Reported measurements

When K2MnCl6 (Fm-3m, 36 atoms per cell, diffraction) is measured, the volume of the unit cell is 897.1 Å³, or 24.92 Å³ per atom. Researchers measured Na3WN3 (Cc, Z = 8, 293 K, diffraction) and found that its volume of the unit cell is 860.5 Å³, or 15.37 Å³ per atom. When K3Na(SO4)2 (aphthitalite, P-3m1, 14 atoms per cell) is measured, the volume of the unit cell is 202.5 Å³, or 14.47 Å³ per atom. When C3H12O4N2 (P-1, Z = 2, 296 K, diffraction) is measured, the volume of the unit cell is 339.4 Å³, or 8.08 Å³ per atom.